First-principles data

We ran LDA on molybdenum phosphide (space group P-6m2, No. 187) (-1.5% biaxial strain in the (11-20) plane) and found that its volume is 14 Å³/atom. Experimentally, unstrained MoP (P-6m2) has a volume of 14.35 Å³/atom (diffraction). When Zr3VPt12 (space group P4/mmm, No. 123) is calculated with r²SCAN, the volume is 16 Å³/atom. We ran r2SCAN+rVV10 on CuNbO3 (space group C2/m) and found that its volume is 13 Å³/atom. When it is measured, the volume is 13.54 Å³/atom (diffraction). When delafossite AgInO2 (space group R-3m) (-3% uniaxial strain along [11-20]) is calculated with PET-OMat-S+D3(BJ) (machine-learned potential), the volume is 15 Å³/atom. As measured, unstrained AgInO2 (R-3m) has a volume of 14.63 Å³/atom (diffraction). We ran HISS+SOC on IrCoGeSi (space group Pmn21) and found that its volume is 13 Å³/atom. When C15H17N3O2 (space group P21, No. 4) is calculated with r2SCAN+rVV10, the volume is 8 Å³/atom. When Ba2PbPdO4 (space group I4/mmm, No. 139) is calculated with MACE-MPA-0 (machine-learned potential), the volume is 18 Å³/atom. When Ni8N (space group Fm-3m, No. 225) is calculated with GGA-PBEsol, the volume is 10 Å³/atom. When GeIn2S2Te2 (space group Pmm2, No. 25) (at 0.5 GPa) is calculated with r²SCAN, the volume is 26 Å³/atom. When SnGe3O8 (space group Cmmm) is calculated with r²SCAN, the volume is 10 Å³/atom. We ran r2SCAN+rVV10 on Rb5UTe5 (space group C2/m, No. 12) and found that its volume is 46 Å³/atom. We ran r²SCAN on Ti4IrPt (space group P4/mmm, No. 123) and found that its volume is 16 Å³/atom. We ran r2SCAN+rVV10 on BaAgBiS3 (space group P21/m, No. 11) and found that its volume is 26 Å³/atom. When BaCa2SnO (space group P4/mmm) is calculated with r²SCAN, the volume is 26 Å³/atom. When SnP15 (space group P-1) is calculated with r2SCAN+rVV10, the volume is 21 Å³/atom. When MoZn2Al (space group P4/mmm) is calculated with HISS, the volume is 14 Å³/atom. We ran r2SCAN+rVV10 on BaO (space group Pm-3n) and found that its volume is 32 Å³/atom. When GdSiO (space group C2/m) (-2% uniaxial strain along [11-20]) is calculated with MACE-MPA-0 (machine-learned potential), the volume is 18 Å³/atom. When Fr2Cs3HBr4 (space group Cm, No. 8) is calculated with PET-MAD-S 1.6 (machine-learned potential), the volume is 47 Å³/atom. When A-type yttrium oxide (space group P-3m1, No. 164) is calculated with r²SCAN, the volume is 14 Å³/atom. As measured, Y2O3 (Ia-3) has a volume of 14.87 Å³/atom (diffraction). When BiInSb2Te6 (space group C2, No. 5) (C2 order with 54% unlike pairs) is calculated with GGA-PBEsol, the volume is 31 Å³/atom. When Al2ZrO5 (space group C2/c, No. 15) is calculated with r²SCAN, the volume is 11 Å³/atom. When ordered Mg0.5Zn0.5Ag (space group P4/mmm, No. 123) is calculated with HSEsol+SOC, the volume is 16 Å³/atom. In the lab, Mg0.5Zn0.5Ag (Fm-3m) shows a volume of 16.78 Å³/atom (diffraction). When MnBeB3 (space group P21/m, No. 11) is calculated with r²SCAN, the volume is 8 Å³/atom. When K2CaI4 (space group I4/mmm, No. 139) is calculated with HSE06, the volume is 48 Å³/atom. When TlYGeS4 (space group P21/m, No. 11) is calculated with r2SCAN+rVV10, the volume is 25 Å³/atom. When TaRh2 (space group Cmcm, No. 63) (-1.2% biaxial strain in the (010) plane) is calculated with LDA, the volume is 14 Å³/atom. We ran r2SCAN+rVV10 on Ga4GeSb2Te (space group I-42m, No. 121) and found that its volume is 27 Å³/atom. When CdI2-type SiS2 (space group P-3m1) is calculated with PET-OMAD-S+D3(BJ) (machine-learned potential), the volume is 17 Å³/atom. Experimentally, SiS2 (I-42d) has a volume of 21.34 Å³/atom (diffraction). We ran rev-vdW-DF2 on GeBi6Te10 (space group R-3m, No. 166) (-1.2% biaxial strain in the (0001) plane) and found that its volume is 33 Å³/atom. When SrCaLa4O8 (space group Amm2, No. 38) is calculated with GGA-PBEsol, the volume is 17 Å³/atom. When Sr3Rh2Sn7 (space group Cmmm) is calculated with r²SCAN, the volume is 27 Å³/atom.